Calculated properties

NaNO$_{2}$ (sodium nitrite) (Imm2, no. 44); HSE06; calculated minimum direct band gap 4.70 eV; crystal density 2.12 g/cm^3; formation energy ΔE$_{cp}$ relative to the most competing phases 22 meV per atom; vs measured: optical gap 3.14 eV (293.15 K, optical absorption edge), density 2.168 g/cm³ (body-centered orthorhombic)